DFT results

[rigid-ion Morse (force field)] Ca3GeO5 in P-43m, #215: V/N = 14.8 A^3/atom
[PBEsol] MgIn2ZnSn2 in Ibam, #72: V/N = 24.1 A^3/atom
[LDA] Cs2Na2Mg4AsP3 in I4mm: V/N = 25.9 A^3/atom
[r2SCAN+U] MnFe2(PO4)3 in Pm, #6: V/N = 11.4 A^3/atom
[r2SCAN+rVV10] La5Te6 in C2/m, #12: V/N = 36.2 A^3/atom
[HSE06] orthorhombic NiGe in Pnma: V/N = 13.2 A^3/atom; vs observed: volume 13.40 Å³/atom (diffraction)
[r2SCAN] SrCoSc2S6 in C2/m, #12: V/N = 23.3 A^3/atom
[rev-vdW-DF2] YNiSi3 in Cmmm, #65: V/N = 16.3 A^3/atom; vs observed: YNiSi3 (Amm2): volume 16.59 Å³/atom (diffraction)
[r2SCAN+rVV10] YScBiTe in R3m, #160: V/N = 28.3 A^3/atom
[revPBE] α-MgH2 in P42/mnm: V/N = 10.5 A^3/atom; vs observed: volume 10.27 Å³/atom (diffraction)
[r2SCAN+D3(BJ)] TaW2S2Se4 in P3m1, #156: V/N = 20.7 A^3/atom
[r2SCAN] Ca3Cu3(PO4)4 in P21/c, #14: V/N = 12.2 A^3/atom; vs observed: volume 12.26 Å³/atom (diffraction)
[r2SCAN-L] BaNiAs in P-6m2: V/N = 24.0 A^3/atom
[SevenNet-l3i5 (machine-learned potential)] Ta3Se in Pm-3n: V/N = 17.2 A^3/atom
[PET-MAD-S 1.6+D3(BJ) (machine-learned potential)] AtCl3 in Cmc21, #36 (remark: doubtful: it relaxed to a cell whose proportions differ from the given one's by over 8%): V/N = 30.6 A^3/atom
[r2SCAN] LiHoO2 in P21/c: V/N = 12.7 A^3/atom
[BEEF-vdW] LuAu2 in I4/mmm: V/N = 20.9 A^3/atom
[r2SCAN] ZrWV4 in F-43m, #216: V/N = 15.2 A^3/atom
[r2SCAN] Ti4MoC4N in R-3m: V/N = 10.0 A^3/atom
[TM] A15 Mo3Sn in Pm-3n, -3% biaxial strain in the (001) plane: V/N = 15.8 A^3/atom
[r2SCAN+rVV10] K2LaSbTe4 in P2/m, #10: V/N = 36.9 A^3/atom
[PET-OMAD-S (machine-learned potential)] WB4 in P63/mmc: V/N = 8.2 A^3/atom
[PBEsol] Pd2Ge3 in P63/mmc, #194: V/N = 17.3 A^3/atom
[r2SCAN] AuAlSnS4 in I-4, #82: V/N = 23.6 A^3/atom
[r2SCAN] Ir24Zn24B in Pm, #6: V/N = 13.8 A^3/atom
[r2SCAN] NiBr2 in Pa-3 (remark: not the ground state; doubtful): V/N = 20.2 A^3/atom; vs observed: NiBr2 (R-3m): volume 24.21 Å³/atom (diffraction)
[r2SCAN-L] Ag2S in Cmcm, #63: V/N = 20.6 A^3/atom; vs observed: Ag2S (P21/c): volume 18.90 Å³/atom (diffraction)
[r2SCAN+rVV10] SrCaPbBr6 in P42nm, #102: V/N = 36.4 A^3/atom
[r2SCAN+rVV10] MgScRh in I4mm, #107: V/N = 18.2 A^3/atom
[PBEsol0] Mg5ZnO6 in P-4m2, #115: V/N = 14.2 A^3/atom
[r2SCAN] La3LuAg4O4 in I4mm, #107: V/N = 20.3 A^3/atom
[r2SCAN] K2ZrF6 in C2/c, #15: V/N = 14.4 A^3/atom; vs observed: volume 14.49 Å³/atom (295 K, diffraction)